[r²SCAN] Ra3Lu4O9 [R-3m]: bulk modulus = 116 GPa
[r²SCAN] Ta4Nb3Ru [P4/mmm]: bulk modulus = 209 GPa
[MACE-MPA-0+D3(BJ) (machine-learned potential)] Cs3Cu2I [P4/mmm]: bulk modulus = 11 GPa
[r²SCAN] Cu2Al2TeSe3 [C2]: bulk modulus = 67 GPa
[r²SCAN+U] trirutile LiFe2F6 [P42nm]: bulk modulus = 80 GPa
[r²SCAN] α-HfW2O8: bulk modulus = 103 GPa; vs expt.: bulk modulus 69 GPa (α, 298 K)
[r²SCAN+rVV10] Zr5As2Te4 [R-3m]: bulk modulus = 60 GPa
[r²SCAN] MgAgAu2 [I-4m2]: bulk modulus = 114 GPa
[GGA-PBEsol] ScAl2In3Se6 [Cm]: bulk modulus = 50 GPa
[PET-OMAD-S (machine-learned potential)] Cd2InGa3O8 [R-3m]: bulk modulus = 158 GPa
[GGA-PBEsol] Ti5Mg3 [Cmmm]: bulk modulus = 82 GPa
[r²SCAN+rVV10] SrCaAs2 [P-62m]: bulk modulus = 47 GPa
[r²SCAN] CsCl-type LaCd [Pm-3m]: bulk modulus = 47 GPa
[GGA-PBEsol] KSrIrWO6 [F-43m]: bulk modulus = 203 GPa
[r²SCAN+rVV10] PtGeTe4 [C2/m]: bulk modulus = 55 GPa
[MACE-MPA-0 (machine-learned potential)] MgPb4Se5 [C2/m]: bulk modulus = 44 GPa
[MACE-MPA-0 (machine-learned potential)] Zr6PdSb [Pm-3]: bulk modulus = 104 GPa
[r²SCAN] Cu8Al [I4/mmm]: bulk modulus = 158 GPa
[r²SCAN+D4] Hf3Se5 [P31m]: bulk modulus = 25 GPa
[r²SCAN] Sc2IrCuAl4 [Amm2]: bulk modulus = 117 GPa
[MACE-MPA-0 (machine-learned potential)] AlIn2BNP3 [Cm]: bulk modulus = 66 GPa
[r²SCAN+U] Bi17W3O33 [P1]: bulk modulus = 47 GPa
[r²SCAN] spinel HgCr2Se4: bulk modulus = 72 GPa; vs expt.: bulk modulus 77.7 GPa (powder, high-pressure equation of state)
[r²SCAN] HfZrNiIr [F-43m]: bulk modulus = 176 GPa